Simulation summary

CsYTe3O8 (R-3) was studied in revPBE, where its lattice constant a equals 7.546 Å and its lattice constant c equals 30.112 Å. In the lab, it shows a = 7.377, c = 28.933 Å (298 K, diffraction).

Within DFT (r2SCAN), Al2TaC2 (Immm) (at 4.5 GPa) is found to have a lattice constant a of 3.071 Å, a lattice constant b of 3.995 Å, a lattice constant c of 9.446 Å, a density of 7.420 g/cm³, a mean distance to the nearest neighbour of 2.043 Å and a shortest distance from Ta to its first shell of neighbours of 2.170 Å.

Within DFT (PBEsol), FeNi4 (I4/m, #87) is found to have a lattice constant a of 5.502 Å, a lattice constant c of 3.484 Å, a density of 9.150 g/cm³ and a mean distance to the nearest neighbour of 2.456 Å. Experiment gives Fe0.2Ni0.8 (alloy, fcc, Fm-3m) a density of 8.65 g/cm³ (298 K).

ZnGaPO (Pca2_1, #29) was studied in DFT (r2SCAN), where its lattice constant a equals 6.087 Å, its lattice constant b equals 7.009 Å, its lattice constant c equals 5.859 Å, its density equals 4.839 g/cm³, its mean distance to the nearest neighbour equals 2.060 Å and its mean distance from Ga to its nearest neighbour equals 1.932 Å.

Within DFT (PBEsol), Ta2Co12AlGa (I4/mmm) is found to have a lattice constant a of 5.097 Å, a lattice constant c of 13.92 Å, a density of 10.71 g/cm³ and a mean distance to the nearest neighbour of 2.480 Å.

orthorhombic LaScO3 (Pnma) was studied in PBE+D3, where its lattice constant a equals 5.792 Å, its lattice constant b equals 8.082 Å and its lattice constant c equals 5.666 Å. When it is measured, a = 5.794, b = 8.095, c = 5.678 Å (295 K, on the paper's own axes).

Within r2SCAN+rVV10, NiPSe3 (C2/m) (+1.2% biaxial strain in the (001) plane) (remark: not the ground state) is found to have a lattice constant a of 6.216 Å, a lattice constant b of 10.77 Å, a lattice constant c of 6.885 Å, a density of 4.934 g/cm³, a mean distance to the nearest neighbour of 2.280 Å and a shortest distance from Se to its first shell of neighbours of 2.216 Å. Experimentally, NiPSe3 (C2/m) has a = 6.13, b = 10.617, c = 6.868 Å (295 K, powder X-ray diffraction, on the paper's own axes).

Within DFT (r2SCAN), Ta2W3Ni (C2, #5) (at 8 GPa) is found to have a lattice constant a of 5.201 Å, a lattice constant b of 8.282 Å, a lattice constant c of 4.837 Å, a density of 17.32 g/cm³, a mean distance to the nearest neighbour of 2.647 Å and a mean distance from the Ta site to its 12 nearest neighbours of 2.815 Å.

Within DFT (r2SCAN), LiAgO (F-43m, #216) is found to have a lattice constant a of 5.343 Å, a density of 5.695 g/cm³ and a mean distance to the nearest neighbour of 2.314 Å.

The W(Ta) defect in Ta2Nb4Si5 (C2/c, #15) (1 out of 8) was studied in DFT (r2SCAN), where its lattice constant a equals 9.455 Å, its lattice constant b equals 16.73 Å, its lattice constant c equals 5.198 Å, its mean distance from the doped site to its 8 nearest neighbours equals 2.603 Å and its change in volume per atom equals -0.410 %.

LiYbAg2Sb2 (P-3m1, #164) (ε_biax = -1.5% in the (0001) plane) was studied in DFT (r2SCAN), where its lattice constant a equals 4.521 Å, its lattice constant c equals 7.408 Å, its density equals 8.097 g/cm³, its mean distance to the nearest neighbour equals 2.846 Å, its shortest distance from Li to its first shell of neighbours equals 2.787 Å and its longest distance from Li to its first shell of neighbours equals 2.787 Å.

PdAu2In (P4/mmm, #123) was studied in DFT (r2SCAN), where its lattice constant a equals 4.110 Å and its lattice constant c equals 4.132 Å.

Within DFT (r2SCAN), Zn2STe (P3m1) is found to have a lattice constant a of 4.066 Å, a lattice constant c of 6.686 Å, a density of 5.038 g/cm³, a mean distance to the nearest neighbour of 2.417 Å, a shortest distance from S to its first shell of neighbours of 2.328 Å and a longest distance from S to its first shell of neighbours of 2.438 Å.

Within DFT (r2SCAN), Ga5Al2As4Sb3 (R3m, #160) is found to have a lattice constant a of 4.158 Å, a lattice constant c of 71.35 Å, a density of 4.977 g/cm³, a mean distance to the nearest neighbour of 2.506 Å, a shortest distance from Al to its first shell of neighbours of 2.460 Å and a longest distance from Al to its first shell of neighbours of 2.672 Å.

alpha′-Ga2S3 (Cc, #9) was studied in SCAN, where its lattice constant a equals 11.210 Å, its lattice constant b equals 6.450 Å, its lattice constant c equals 7.051 Å and its cell angle β equals 121.10 degrees. Experiment gives it a = 11.121, b = 6.409, c = 7.012 Å (powder, synchrotron X-ray diffraction, on the paper's own axes).

Be6S5O (P31m) (+0.8% biaxial strain in the (0001) plane) was studied in DFT (r2SCAN), where its lattice constant a equals 5.789 Å, its lattice constant c equals 5.424 Å, its density equals 2.430 g/cm³, its mean distance to the nearest neighbour equals 1.928 Å, its shortest distance from Be to its first shell of neighbours equals 1.718 Å and its longest distance from Be to its first shell of neighbours equals 2.077 Å.

C14H18Br2At2N2 (P-1, #2) (at 1.5 GPa) was studied in DFT (r2SCAN), where its lattice constant a equals 7.258 Å, its lattice constant b equals 8.016 Å, its lattice constant c equals 8.702 Å, its density equals 3.033 g/cm³, its mean distance to the nearest neighbour equals 1.295 Å and its shortest distance from C to its first shell of neighbours equals 1.080 Å.

Within DFT (r2SCAN), the B(Si) defect in β-K2SO4-type Ba2SiO4 (1 out of 4) is found to have a lattice constant a of 7.529 Å, a lattice constant b of 5.781 Å, a lattice constant c of 10.11 Å, a mean distance from the doped site to its 4 nearest neighbours of 1.485 Å and a change in volume per atom of -1.716 %.

Ag5IO6 (R-3c, #167) was studied in rev-vdW-DF2, where its lattice constant a equals 5.905 Å and its lattice constant c equals 32.838 Å. Experiment gives it a = 5.937, c = 32.147 Å (diffraction).

Within r2SCAN+D3(BJ), PNO2F6 (C2/m) (+2% biaxial strain in the (001) plane) (remark: doubtful) is found to have a lattice constant a of 8.733 Å, a lattice constant b of 5.642 Å and a lattice constant c of 4.730 Å.

The Te(Mg) defect in MgO2 (Pa-3, #205) (1 out of 16) was studied in DFT (r2SCAN), where its lattice constant a equals 4.890 Å, its mean distance from the doped site to its 6 nearest neighbours equals 2.165 Å and its change in volume per atom equals 3.479 %.

Within SCAN, La2O2(SO4) (C2/c, #15) is found to have a lattice constant a of 14.371 Å, a lattice constant b of 4.271 Å, a lattice constant c of 8.361 Å and a cell angle β of 107.04 degrees. Experimentally, it has a = 14.349, b = 4.285, c = 8.386 Å (powder, neutron and X-ray diffraction, on the paper's own axes).

solid hydrogen peroxide (HO) was studied in HSE06+D3 (remark: doubtful: two programs disagree under rVV10), where its lattice constant a equals 4.033 Å. When HO (P41212) is measured, a = 4.06, c = 8 Å (tetragonal).

Within DFT (r2SCAN), the In(Mg) defect in ordered Mg0.5Hg0.5O (R-3m, #166) (1 out of 13) is found to have a lattice constant a of 3.204 Å, a lattice constant c of 18.14 Å, a mean distance from the doped site to its 6 nearest neighbours of 2.172 Å and a change in volume per atom of 0.808 %.

Within DFT (r2SCAN), WMoCr (P3m1, #156) is found to have a lattice constant a of 4.328 Å, a lattice constant c of 5.313 Å, a density of 12.78 g/cm³, a mean distance to the nearest neighbour of 2.613 Å and a shortest distance between two atoms of 2.592 Å.

Within DFT (PBEsol), Bi3(TeO6)(BO3) (P63) is found to have a lattice constant a of 8.821 Å and a lattice constant c of 5.781 Å. As measured, it has a = 8.751, c = 5.898 Å (293 K, diffraction).

Within DFT (r2SCAN), Ag2CuIn2 (I4mm, #107) is found to have a lattice constant a of 3.408 Å, a lattice constant c of 16.19 Å, a density of 8.988 g/cm³ and a mean distance to the nearest neighbour of 2.807 Å.

Within LAK, B2 LuPd is found to have a lattice constant a of 3.478 Å. When it is measured, a = 3.422 Å (diffraction).

Within DFT (r2SCAN), Ti5ZnGa2 (I4/mmm, #139) is found to have a lattice constant a of 4.003 Å, a lattice constant c of 15.82 Å, a density of 5.820 g/cm³ and a mean distance to the nearest neighbour of 2.790 Å.

InBr (Cmcm) was studied in revPBE+D3, where its lattice constant a equals 4.508 Å, its lattice constant b equals 12.216 Å and its lattice constant c equals 4.582 Å. In experiments on it, a = 4.46, b = 12.39, c = 4.73 Å (diffraction, on the paper's own axes).

Within DFT (PBEsol), CGeSi3 (C2/m, #12) (at 8 GPa) is found to have a lattice constant a of 11.48 Å, a lattice constant b of 3.411 Å, a lattice constant c of 8.819 Å, a density of 3.693 g/cm³, a mean distance to the nearest neighbour of 2.010 Å and a shortest distance from Ge to its first shell of neighbours of 2.034 Å.

Co3Ga (I4/mmm, #139) was studied in DFT (PBEsol), where its lattice constant a equals 3.618 Å, its density equals 9.200 g/cm³, its mean distance to the nearest neighbour equals 2.482 Å and its mean distance from Ga to its 12 nearest neighbours equals 2.508 Å.